1. elpasolite Cs2NaLaBr6: r2SCAN+rVV10 E above hull 24 meV atom⁻¹, atomisation energy per atom 3.69 eV/atom, ρ_calc 4.00 g cm⁻³; vs expt.: Cs2NaLaBr6 (elpasolite): density = 3.93 g/cm³ (single crystal, Ce-doped)
2. Pb2MnPuO6 (C2/m): r2SCAN+U E above hull 123 meV atom⁻¹, ρ_calc 9.40 g cm⁻³
3. monoclinic Al2O3(100)/tetragonal BaSrTi2O6(110) [perovskite (100)] stack: r2SCAN+rVV10 with HSE06 band edges hole barrier from Al2O3 into BaSrTi2O6 -0.05 eV, electron barrier from BaSrTi2O6 into Al2O3 3.29 eV
4. Sc2Hf3Al (Cmmm): DFT-r2SCAN ⟨q_Bader⟩(Sc) 1.18 e, ⟨q_Bader⟩(Hf) -0.34 e, ⟨q_Bader⟩(Al) -1.34 e
5. TiWTc (Cmcm): DFT-r2SCAN real part of the dielectric function at 633 nm 13, ε_2 at 633 nm 34
6. La2SiBC (P21/m): DFT-r2SCAN reflectance at 450 nm 35 %, reflectance at 550 nm 37 %, reflectance at 633 nm 41 %, reflectance at 650 nm 41 %
7. Y12Co6Ge (Im-3): DFT-r2SCAN intraband plasma frequency 1.00 eV, v_F,rms 1.38 ×10⁵ m/s, interconnect figure of merit ρλ 77.2 ×10⁻¹⁶ Ω m², transport spin polarisation 38 %
8. Li2O (Pnma), +0.5% uniaxial strain along [010]: r2SCAN+D4 mean atomic volume 7.5 Å3/atom; vs expt.: unstrained Li2O (Fm-3m): volume = 8.26 Å³/atom (diffraction)
9. PdBi2 (Pnnm), (201) surface: DFT-r2SCAN surface energy γ 0.64 J/m^2
10. CrAsO4 (Cmmm): r2SCAN+U occupation n_3d per Cr atom 4.1, VBM-referenced center of mass of the occupied Cr 3d partial DOS -2.47 eV, occupation n_4s per As atom 0.7, VBM-referenced center of mass of the occupied As 4s partial DOS -10.93 eV, occupation n_4p per As atom 1.2, VBM-referenced center of mass of the occupied As 4p partial DOS -6.92 eV
11. CeAcS3 (Pnma): r2SCAN+rVV10 E above hull 0.0 meV atom⁻¹, atomisation energy per atom 5.98 eV/atom, ρ_calc 5.95 g cm⁻³, ΔE_f with SOC -2.491 eV/atom
12. SrHfO3 (Imma), on the lattice of SrPtO3: PET-OMat-S (machine-learned potential) lowest ω_opt(Γ) (< 0 if imaginary) 90.38 1/cm